Laboratory data

Be4TeO7 (F-43m, 48 atoms per cell, diffraction) was studied experimentally, and its unit cell volume equals 435 Å³.
As measured, Ga9Rh2 (Pc, 22 atoms per cell, diffraction) is found to have a unit cell volume of 360.8 Å³.
PdIn (CsCl type, Pm-3m, Z = 1) was studied experimentally, and its unit cell volume equals 33.39 Å³.
As measured, Y3GaO6 (Cmc21, 40 atoms per cell, powder, 295 K, X-ray diffraction) is found to have a unit cell volume of 529.8 Å³.
Rb2U2O7 (P21/c, Z = 2, diffraction) was studied experimentally, and its unit cell volume equals 385.6 Å³.
TiO (NaCl structure, Fm-3m, Z = 4, about 16% of lattice sites vacant) was studied experimentally, and its unit cell volume equals 72.1 Å³.
CsMgF3 (9R, R-3m, hexagonal axes, 45 atoms per cell, X-ray diffraction) was studied experimentally, and its unit cell volume equals 727.2 Å³.
As measured, GdClO (P4/nmm, 6 atoms per cell, powder X-ray diffraction) is found to have a unit cell volume of 104.1 Å³.